SrCuSF (P4/nmm); HSE06; theoretical E_g (direct): 2.81 eV; density: 4.93 g/cm^3; formation energy with respect to competing phases: -20 meV per atom; vs measured: band gap = 3.1 eV
MnCr2O5 (C2/c); r2SCAN+U; density: 5.07 g/cm^3; formation energy with respect to competing phases: 35 meV per atom
hcp yttrium (P63/mmc), (0001)-plane biaxial strain: +0.5%; AM05; lowest Γ-point phonon frequency excluding acoustic modes (imaginary reported as negative): 91.71 cm⁻¹
smithsonite (zinc carbonate) (R-3c); PBEsol; Δn (n_e − n_o): -0.255; vs measured: size of the birefringence = 0.227 (smithsonite, at 589 nm)